First-principles data

Crystal; Space group; Case; Theory; Remark; Result; experimental value
TiRu3O8; Immm; at a temperature of 600 K; r2SCAN; "metallic, and in good metals electrons carry most of the heat; the lattice part leaves out scattering by electrons, so may be too high"; "lattice thermal conductivity (a) 8.7 W/(m K); lattice thermal conductivity (b) 6.8 W/(m K); lattice thermal conductivity (c) 8.2 W/(m K)"; -
ScWMoO6; P-31c; at 600 K; r2SCAN+U; -; "lattice thermal conductivity 5.2 W/(m K); isotopically pure lattice thermal conductivity 5.3 W/(m K); lattice thermal conductivity in 100 nm grains 3.5 W/(m K); lattice thermal diffusivity 1.6 mm²/s; isochoric heat capacity 3.27 MJ/(m³ K); heat capacity weighted anharmonic linewidth percent of frequency 3.6"; -
Ag2AlTe3; Cc; at a temperature of 300 K; r2SCAN+rVV10; "metallic, and in good metals electrons carry most of the heat; the lattice part leaves out scattering by electrons, so may be too high"; "lattice thermal conductivity 1.3 W/(m K); isotopically pure lattice thermal conductivity 1.3 W/(m K); lattice thermal conductivity in 100 nm grains 0.84 W/(m K); lattice thermal diffusivity 1.0 mm²/s; isochoric heat capacity 1.31 MJ/(m³ K); heat capacity weighted anharmonic linewidth percent of frequency 3.4"; -
SnSe2; Fd-3m; at a temperature of 300 K; r2SCAN+rVV10; -; "lattice thermal conductivity 4.0 W/(m K); isotopically pure lattice thermal conductivity 4.1 W/(m K); lattice thermal conductivity in 100 nm grains 2.4 W/(m K); lattice thermal diffusivity 2.7 mm²/s; isochoric heat capacity 1.50 MJ/(m³ K); heat capacity weighted anharmonic linewidth percent of frequency 1.5"; SnSe2 (P-3m1): thermal conductivity = 6.9 W/(m K) (single crystal, in the basal plane, 300 K, laser flash)
DyWB4; Pbam; at a temperature of 300 K; r2SCAN; -; "lattice thermal conductivity (a) 37 W/(m K); lattice thermal conductivity (b) 33 W/(m K); lattice thermal conductivity (c) 45 W/(m K)"; -
K3VO(CO3)(O2)2; Cm; at a temperature of 300 K; r2SCAN; -; "lattice thermal conductivity 0.93 W/(m K); isotopically pure lattice thermal conductivity 0.93 W/(m K); lattice thermal conductivity in 100 nm grains 0.82 W/(m K); lattice thermal diffusivity 0.46 mm²/s; isochoric heat capacity 2.04 MJ/(m³ K)"; -
HfSnO4; I41md; at 600 K; r2SCAN; -; "lattice thermal conductivity 9.2 W/(m K); isotopically pure lattice thermal conductivity 9.3 W/(m K); lattice thermal conductivity in 100 nm grains 6.4 W/(m K); lattice thermal diffusivity 3.0 mm²/s; isochoric heat capacity 3.10 MJ/(m³ K); heat capacity weighted anharmonic linewidth percent of frequency 2.8"; -
LaCuSe2; P21/c; at a temperature of 300 K; r2SCAN; -; "lattice thermal conductivity 1.3 W/(m K); isotopically pure lattice thermal conductivity 1.3 W/(m K); lattice thermal conductivity in 100 nm grains 0.98 W/(m K); lattice thermal diffusivity 0.73 mm²/s; isochoric heat capacity 1.72 MJ/(m³ K); heat capacity weighted anharmonic linewidth percent of frequency 5.7"; -
AlSiTe; R-3m; at a temperature of 300 K; r2SCAN+rVV10; -; "lattice thermal conductivity 22 W/(m K); isotopically pure lattice thermal conductivity 24 W/(m K); lattice thermal conductivity in 100 nm grains 10 W/(m K); lattice thermal diffusivity 16 mm²/s; isochoric heat capacity 1.34 MJ/(m³ K); heat capacity weighted anharmonic linewidth percent of frequency 0.48"; -
BaAl2Sb2O7; R32; at 600 K; r2SCAN; -; "lattice thermal conductivity 1.5 W/(m K); isotopically pure lattice thermal conductivity 1.5 W/(m K); lattice thermal conductivity in 100 nm grains 1.3 W/(m K); lattice thermal diffusivity 0.68 mm²/s; isochoric heat capacity 2.19 MJ/(m³ K); heat capacity weighted anharmonic linewidth percent of frequency 4.7"; -
BaMg3(CO3)4; R32; at a temperature of 300 K; r2SCAN; -; "lattice thermal conductivity 2.6 W/(m K); isotopically pure lattice thermal conductivity 2.6 W/(m K); lattice thermal conductivity in 100 nm grains 2.3 W/(m K); lattice thermal diffusivity 1.1 mm²/s; isochoric heat capacity 2.36 MJ/(m³ K); heat capacity weighted anharmonic linewidth percent of frequency 2.4"; -
Sr2BiScO6; P21/c; at a temperature of 600 K; r2SCAN; -; "lattice thermal conductivity 2.0 W/(m K); isotopically pure lattice thermal conductivity 2.0 W/(m K); lattice thermal conductivity in 100 nm grains 1.7 W/(m K); lattice thermal diffusivity 0.72 mm²/s; isochoric heat capacity 2.84 MJ/(m³ K); heat capacity weighted anharmonic linewidth percent of frequency 6.5"; -